Simulation summary

RbAu3Te2 in P-3m1 | the Wannier-Mott model (on r2SCAN's masses and permittivity) | radius of the exciton by the Wannier-Mott model 13.7 Å | binding energy of the exciton by the Wannier-Mott model 0.085 eV
InAgSeTe in I212121, #24, ε_biax = -0.8% in the (001) plane | PBE | volume 31.8 Å³/atom
NaVWO6 in P3 | r²SCAN | density 5.24 g/cm³ | cohesive energy 5.80 eV/atom
CrNaRb2F5 in P4/mmm, #123, transition: Néel | r2SCAN+U fit to orders | mean-field Néel temperature by the fit to orders 125 K | Curie-Weiss temperature by the fit to orders -131 K
C54 TiSi2, pressurized to 6 GPa | PBEsol | volume 13.3 Å³/atom; vs measured: TiSi2 (Fddd) at ambient pressure: volume 14.14 Å³/atom (diffraction)
Tc4LuP2 in Cmmm, #65 | r2SCAN, from the Fermi surface | mean plasma frequency 3.33 eV
Cd2SeBr2 in I-4m2, #119 | HSE06+D3 | computed least direct gap 2.68 eV | density 5.06 g/cm³ | energy above competing phases 48 meV/atom
AlO3H3 in P-1, #2 | r2SCAN+D4 | net moment 0.00 μB/atom